Simulation summary

cubic ScNi (space group Pm-3m, #221) / r²SCAN / bulk modulus B0: 117 GPa
hexagonal Zr2Co3Si (space group P63/mmc, #194) / r²SCAN / bulk modulus B0: 195 GPa
MoRu2Al (space group Fm-3m) / GGA-PBEsol / bulk modulus B0: 266 GPa
tetragonal ordered Mg0.5Hg0.25Zn0.25Po (space group I-4, #82) / r²SCAN+rVV10 / bulk modulus B0: 37 GPa
BeB5P3 (space group P-43m) / GGA-PBE / bulk modulus B0: 169 GPa
tetragonal TiRuGe (space group P4/nmm, #129) / r²SCAN / bulk modulus B0: 146 GPa
tetragonal ordered Sn0.25Si0.75 (space group P-4m2, #115), uniaxially strained by -2.4% along [100] / GGA-PBEsol / bulk modulus B0: 80 GPa
AcThPS3 (space group P21/m) / r²SCAN / bulk modulus B0: 85 GPa
RuPo2 (space group P-31m) / r²SCAN+rVV10 / bulk modulus B0: 97 GPa
InB3P4 (space group P-43m) / GGA-PBEsol / bulk modulus B0: 125 GPa
2H-carborundum, -1% isotropic strain within the (10-10) plane / GGA-PBEsol / bulk modulus B0: 236 GPa; vs measured: unstrained SiC (cubic, F-43m): bulk modulus = 225 GPa
monoclinic Tl2Pt3SeS3 (space group Cm, #8) / r²SCAN+rVV10 / bulk modulus B0: 80 GPa
brucite MgH2O2 (space group P-3m1) / PBE+D3(BJ) / bulk modulus B0: 57 GPa; vs measured: bulk modulus = 39.6 GPa (brucite (CdI2-type, trigonal), 300 K, synchrotron powder X-ray diffraction under pressure)
orthorhombic thallium monoiodide (TlI) (space group Cmcm, #63) / r²SCAN+rVV10 / bulk modulus B0: 19 GPa; vs measured: bulk modulus = 17.1 GPa
tetragonal ordered InSb0.5As0.5 (space group P-4m2, #115) / GGA-PBEsol / bulk modulus B0: 48 GPa
sulvanite-type copper tantalum selenide / r²SCAN+rVV10 / bulk modulus B0: 41 GPa
rocksalt lead monoselenide, at a pressure of 6 GPa / PET-OMAD-S (machine-learned potential) / bulk modulus B0: 77 GPa; vs measured: PbSe (Fm-3m) at ambient pressure: bulk modulus = 48.5 GPa
tetragonal sodium aluminum iodide (NaAlI4) (space group I-4, #82) / r²SCAN+rVV10 / bulk modulus B0: 7 GPa
rhombohedral ordered Zr0.5Hf0.5N (space group R-3m, #166), at the lattice parameters of ZrTiN2 / PET-OMAD-S (machine-learned potential) / bulk modulus B0: 383 GPa
tetragonal In2AlSb3 (space group I-4m2, #119) / GGA-PBEsol / bulk modulus B0: 46 GPa
BaScGeH (space group P-6m2) / GGA-PBEsol / bulk modulus B0: 50 GPa
rhombohedral BiAl3O6 (space group R3, #146) / r²SCAN / bulk modulus B0: 196 GPa
trigonal Al3NP2 (space group P3m1, #156) / SevenNet-0 (machine-learned potential) / bulk modulus B0: 105 GPa
face-centered cubic iridium / GGA-PBEsol / bulk modulus B0: 392 GPa; vs measured: bulk modulus = 355 GPa (fcc, 300 K)